* Y3Sc2Ge3 (P63/mcm): r2SCAN meta-GGA magnetisation 0.045 T, spin polarisation at Fermi level 19 %
* Tl4PuS4 (C2/m): r2SCAN+rVV10 magnetisation 0.19 T
* BaMo2(PO4)3 (R-3c, rhombohedral): r2SCAN+U magnetisation 0.23 T, spin polarisation at Fermi level 100 %
* Cs2LiGdCl6 (Fm-3m, cubic): r2SCAN+rVV10 magnetisation 0.29 T
* SrY5Mg6 (Immm, orthorhombic): r2SCAN meta-GGA magnetisation 0.004 T, spin polarisation at Fermi level -3 %
* Sr5La5CuNi4O20 (P1): r2SCAN+U magnetisation 0.051 T
* Na2Sr3PaS6 (C2/m, monoclinic): r2SCAN+rVV10 magnetisation 0.039 T
* Na3ScF7 (Cm, monoclinic): r2SCAN meta-GGA magnetisation 0.083 T, spin polarisation at Fermi level -100 %
* La5Ge3S (P6_3/mcm, hexagonal): r2SCAN meta-GGA magnetisation 0.043 T, spin polarisation at Fermi level 75 %
* MgZr5Sn3 (P6_3/mcm, hexagonal): r2SCAN meta-GGA magnetisation 0.024 T, spin polarisation at Fermi level 13 %
* K2NaPuCl6 (P21/c): r2SCAN+U magnetisation 0.20 T
* ScHf5Si4 (P4/m, tetragonal): r2SCAN meta-GGA magnetisation 0.050 T, spin polarisation at Fermi level 0.0 %
* La8CoIr3 (R-3m, rhombohedral): r2SCAN+rVV10 magnetisation 0.044 T, spin polarisation at Fermi level 0.0 %
* barringerite (Fe2P): r2SCAN meta-GGA magnetisation 1.11 T, spin polarisation at Fermi level -62 % [lab value: saturation moment per atom 0.9567 μB (hexagonal Fe2P type, magnetisation)]
* Sc3Ni8Ir (R3m, rhombohedral): r2SCAN meta-GGA magnetisation 0.20 T, spin polarisation at Fermi level -55 %
* La5Ir2Ag (I4/mcm, tetragonal): r2SCAN meta-GGA magnetisation 0.041 T, spin polarisation at Fermi level 8 %
* Fe5Co3 (C2): r2SCAN meta-GGA magnetisation 2.46 T, spin polarisation at Fermi level -25 %
* EuMgH4 (Cmc21): r2SCAN meta-GGA magnetisation 1.16 T
* MnPt12Sn3 (P4/mmm): r2SCAN meta-GGA magnetisation 0.24 T, spin polarisation at Fermi level 6 %
* MnFeSi2 (P2_1, monoclinic): r2SCAN meta-GGA magnetisation 0.81 T, spin polarisation at Fermi level -68 %
* Ag2PO4 (P21/m): r2SCAN meta-GGA magnetisation 0.11 T, spin polarisation at Fermi level -84 %
* MnFeCo2P2 (Pmc2_1, orthorhombic): r2SCAN meta-GGA magnetisation 0.90 T, spin polarisation at Fermi level -31 %
* ScZr2Cu3 (Cmmm, orthorhombic): r2SCAN meta-GGA magnetisation 0.18 T, spin polarisation at Fermi level 23 %
* TlPu2Cl6 (C2/m, monoclinic): r2SCAN+U magnetisation 0.41 T